1. intermetallic Sc2HfIr3 in Cmmm: r²SCAN cell volume per atom 17 Å3/atom
2. TiMo3W2PtCu in Pm: r²SCAN cell volume per atom 15 Å3/atom
3. MgFePd6 in I4mm: GGA-PBEsol cell volume per atom 14 Å3/atom
4. palladium telluride (Pd7Te) in Fm-3m: r²SCAN cell volume per atom 16 Å3/atom
5. Sr3CrN4 in Pnma: r²SCAN cell volume per atom 16 Å3/atom; vs expt.: Sr3CrN4 (Pbca): volume 17.02 Å³/atom (293 K, diffraction)
6. PtNi in R-3m, +0.5% biaxial strain in the (11-20) plane: r2SCAN+rVV10 cell volume per atom 13 Å3/atom
7. Mn4HgS4Te in Cm: r²SCAN cell volume per atom 25 Å3/atom
8. KBH4 in P42/nmc: MS2 cell volume per atom 12 Å3/atom; vs expt.: volume 12.01 Å³/atom (diffraction)